Computed values

At the hybrid DFT (HSE06) level, tetragonal AsNb (I41md, no. 109) shows a volume per atom of 17.2 A^3/atom. Experimentally, it has a volume of 17.39 Å³/atom (diffraction).
At the DFT (r2SCAN) level, a neutral B interstitial in V5Pd7 (C2/m) (36-atom cell, V-rich) (remark: doubtful) shows a formation energy E_f of -0.58 eV.
According to hybrid DFT (HSE06), trigonal AsBr6MgRb (P312, no. 149) has a calculated band gap of 3.93 eV.
According to r2SCAN+rVV10, rhombohedral Ba2Ge2SrZn2 (R-3m, no. 166) has a number of electrons per f.u. not assigned to any atom of 0.14.
At the DFT (r2SCAN) level, tetragonal AsNi4P3Y2 (P-4m2, no. 115) shows a bare plasma frequency ωpl of 3.89 eV, a √⟨v_F²⟩ of 5.12 ×10⁵ m/s, an electrical resistivity times electron MFP of 17.6 ×10⁻¹⁶ Ω m², a lowest plasma frequency ωp of 3.00 eV, a plasma frequency along the direction where it is highest of 4.27 eV and a figure of merit ρλ along the optimal transport axis of 14.4 ×10⁻¹⁶ Ω m².
According to r2SCAN+rVV10, Te(10-10)/orthorhombic BaTiO3(100) has a work per unit area to separate the interface into two free surfaces of 0.443 J m-2, a shortest interatomic distance across the interface of 2.04 angstrom and an interface dipole (ID) of 1.99 eV.
According to hybrid DFT (HSE06), Rb2NaBr3 (C2/c) has a calculated band gap of 5.28 eV.
According to r2SCAN+rVV10, BaNb7O9(001)/rhombohedral GeTe(11-20) (remark: this method failed a lab check: work of separation) has a work per unit area to separate the interface into two free surfaces of 0.80 J m-2.